LiTaO3 (Cmcm) by DFT-PBEsol → cell parameter a 6.589 Å, b lattice parameter 7.528 Å, unit-cell parameter c 5.635 Å, D_calc 5.606 g/cm³, average nearest-neighbor distance ⟨dNN⟩ 1.903 Å, shortest interatomic distance d_min 1.795 Å; vs experiment: LiTaO3 (trigonal, R3c): density = 7.454 g/cm³ (298 K, X-ray density)
foordite SnNb2O6, -1.5% biaxial strain in the (001) plane by DFT-r2SCAN → cell parameter a 16.91 Å, b lattice parameter 4.818 Å, unit-cell parameter c 5.653 Å, D_calc 5.777 g/cm³, average nearest-neighbor distance ⟨dNN⟩ 1.904 Å, min. Sn–1NN distance 2.146 Å; vs experiment: SnNb2O6 (C2/c): a = 17.12 Å (film, 20 nm, X-ray diffraction, on the paper's own axes)